1. PtSnO4 in Pmn21: HSE06 theoretical direct gap E_g^dir 3.16 eV
2. PdLa4Ge3 in Pmm2: r²SCAN mean Bader charge on lanthanum atoms 1.32 e, mean Bader charge on palladium atoms -1.38 e, mean Bader charge on germanium atoms -1.31 e
3. Pd9Cu2Sn in P4/mmm: r²SCAN theoretical SOC-corrected band gap 0.00 eV
4. Al3AgTi2 (010) in Cmmm, 18.6 Å thick film: r²SCAN+SOC E_vac − E_F 4.22 eV
5. CuYS2 in P-4m2: LDA cell volume per atom 21.8 Å3/atom; vs experiment: CuYS2 (Pnma): volume = 21.06 Å³/atom (diffraction)
6. InCuBaSe3 in Cmcm: r²SCAN+rVV10 electron effective mass m_e* along the b direction 0.13 m₀, m_e* along a 0.15 m₀, m_e* along c 0.21 m₀
7. Ni7MnAs2Te2 in I4/mmm: r²SCAN Mn atomic magnetic moment μ(Mn) 3.65 μ_B, As atomic magnetic moment μ(As) -0.03 μ_B
8. Ta2GdK2RbO8 in P-3m1: r²SCAN formation energy per atom -2.88 eV atom⁻¹
9. Ti3V3C4Si2 in P3m1: PBEsol electron-phonon resistivity at 300 K 19.0 μΩ·cm
10. V2AgO6 in P-1: r²SCAN+U theoretical band gap 0.36 eV
11. LaPd4GaAl2 in R-3m: r²SCAN La 5d contribution to N(E_F) in states per eV per La atom 0.79, La 4f contribution to N(E_F) in states per eV per La atom 0.076, Pd 4d contribution to N(E_F) in states per eV per Pd atom 0.20, Ga 4s contribution to N(E_F) in states per eV per Ga atom 0.069, Ga 4p contribution to N(E_F) in states per eV per Ga atom 0.33, Al 3p contribution to N(E_F) in states per eV per Al atom 0.43
12. cobalt ditelluride in Pbca: r²SCAN+rVV10 cell volume per atom 21.7 Å3/atom; vs experiment: CoTe2 (Pnnm): volume = 21.60 Å³/atom (diffraction)
13. Cu6Hg3Sb4S12 in R3: r²SCAN cell volume per atom 21.8 Å3/atom
14. In2GaF5 in I4mm, +2% uniaxial strain along [110]: LDA (remark: without LO-TO splitting) highest-frequency Γ mode without LO–TO splitting 580 cm^-1
15. CeSrN2 in R-3m: r²SCAN cell volume per atom 17.2 Å3/atom; vs experiment: volume = 17.00 Å³/atom (diffraction)
16. SnFe4Sc in F-43m: r²SCAN net magnetization 1.30 T, spin polarization at E_F -38 %
17. SbGa3P3As in R3m: HSE06 cell volume per atom 23.2 Å3/atom
18. tetragonal magnesium germanium arsenide (001) grown on rhombohedral silver thioarsenite (11-20): r²SCAN+rVV10 work of separation 1.02 J/m2, shortest interatomic distance across the interface 2.44 Å, interfacial dipole -0.10 eV
19. C14H14N4S2 in P21/c: r²SCAN+rVV10 occupation n_3p per S atom 4.3, mean energy of the filled sulfur 3p states measured from the valence band edge -1.48 eV
20. AgZnPS4 in Pna21, interstitial H: r²SCAN with HSE06 band edges (remark: further charges may be stable) no-phonon line energy for electron trapping by the defect in charge state 0 1.85 eV, reorganization energy for electron capture by the q = 0 defect 1.49 eV
21. V3Ta in Fm-3m: r²SCAN ρ_calc 9.543 g cm⁻³, average nearest-neighbor distance 2.662 Å, length of lattice vector a 6.147 Å, average nearest-neighbor distance at the 8-coordinate Ta site 2.662 Å
22. Rb3TaTe2S2 in Fmm2: r²SCAN+rVV10 formation energy per atom -1.21 eV atom⁻¹
23. a-(ZnO)0.551(Ga2O3)0.268(In2O3)0.181: r²SCAN+rVV10 (remark: a learned potential made the glass) vibrational specific heat (harmonic, T = 100 K) 0.204 kJ/(kg K), vibrational specific heat (harmonic, T = 150 K) 0.293 kJ/(kg K), vibrational specific heat (harmonic, T = 200 K) 0.360 kJ/(kg K), vibrational specific heat (harmonic, T = 250 K) 0.410 kJ/(kg K), vibrational specific heat (harmonic, T = 300 K) 0.446 kJ/(kg K), vibrational specific heat (harmonic, T = 400 K) 0.492 kJ/(kg K)
24. Mg5TiSn2 in C222, on the lattice of Mg5TiAl2: MACE-MPA-0 (machine-learned potential) lowest optical-branch frequency at the BZ center (negative for an imaginary mode) 68.27 cm^-1
25. GeBiTe3 in R-3, +4.5% uniaxial strain along [1-100]: rVV10 lowest optical-branch frequency at the BZ center (negative for an imaginary mode) 28.97 cm^-1
26. NH4V(NH3)O(PO4) in P21, (100) surface, ending in H over H and H: r²SCAN+U+rVV10 tensile surface stress τ averaged over in-plane directions 0.5 N/m
27. SnGa4Zn3Ba2 in P-4m2: r²SCAN bulk modulus K 52 GPa
28. HgCs2Se2 in Pbam: r²SCAN+rVV10 modulus of rigidity 6.7 GPa, Young's modulus 17.7 GPa, Poisson's coefficient ν 0.31, ρ_calc 5.19 g cm⁻³, hydrostatic bulk modulus 15.9 GPa, universal elastic anisotropy index 0.57
29. La6Sr21O26 (103) in I4/mmm: r²SCAN surface energy γ 0.64 J/m2
30. Np3CeK3S8 in R-3m: r²SCAN+rVV10 N(E_F) with SOC 0.58 per eV per atom
31. ordered Sr0.5Ca0.5PtSn2 in Amm2: r²SCAN bulk resistivity times mean free path along the axis where the product is largest 22.5 ×10⁻¹⁶ Ω m²
32. Rb3Ce2YSe6 in C2/m: r²SCAN+rVV10 nearest-neighbour bond length d(Y–Se) 2.90 Å, nearest-neighbour bond length d(Ce–Se) 2.99 Å, nearest-neighbour bond length d(Rb–Se) 3.41 Å